crystal	space group	case	measured	theory	mean atomic volume [A^3/atom]
rock-salt sodium bromide	Fm3̄m, No. 225	under an applied pressure of 6 GPa	NaBr (Fm-3m) at ambient pressure: volume = 26.64 Å³/atom (diffraction)	DFT-PBEsol	21.7
CoNiAl2	P4/mmm	-	-	PET-OMat-S (machine-learned potential)	11.8